Compound, Space group, Functional, Remark, Energy of formation [eV per atom], experiment
Li2GdBiI6, P21/m, r²SCAN+D4, -, -1.22, -
half-Heusler ZrIrAs, -, r²SCAN, -, -1.06, -
ScCu2Si2, I4/mmm, GGA-PBEsol, -, -0.56, -
HgIBr, I212121, r²SCAN+rVV10, -, -0.41, -
Sr2Ir2Zn, Immm, r²SCAN, -, -0.36, -
AgGaTe2, I-42d, r²SCAN, -, -0.34, formation enthalpy -140.2 kJ/mol
NbRuPtAl, P4mm, LDA, -, -0.65, -
RbCu3P, P4/nmm, r²SCAN+rVV10, -, -0.15, -
TiSi, Cmmm, MS2, doubtful: it includes the strain energy of another functional's geometry, -0.45, TiSi (Pnma): formation enthalpy -145 kJ/mol (direct reaction calorimetry)
HfNbN2, P-6m2, WC, -, -1.79, -
Na3BO3, Cmcm, GGA-PBE, -, -1.92, -
tetragonal perovskite BaTiO3, -, HSE, -, -3.23, formation enthalpy -397.6 kcal/mol (298 K)
LiSnSb, F-43m, r²SCAN, -, -0.21, -
CsBa2SnS4Cl, P21/c, r²SCAN+rVV10, -, -1.87, -
Ta2RhCu, I4/mmm, SevenNet-0 (machine-learned potential), -, -0.11, -
Na8Sr3MgNi4F24, P1, r²SCAN, -, -3.09, -
AlBS3, C2/c, HSEsol, -, -0.77, -
Sr5SnBr6, C2/m, r²SCAN+rVV10, -, -1.96, -
GdIr2Si, Cmcm, r²SCAN, -, -1.08, -
KBaCa2Sb2F, I4mm, r²SCAN, -, -1.80, -
TaTi2C3, P-3m1, r²SCAN, -, -0.99, -
K2Zn2SbP, Pmm2, r²SCAN, -, -0.53, -
YbClF, P4/nmm, r²SCAN, -, -3.38, -
Tl2PbSe3, I4/mmm, r²SCAN, -, -0.44, -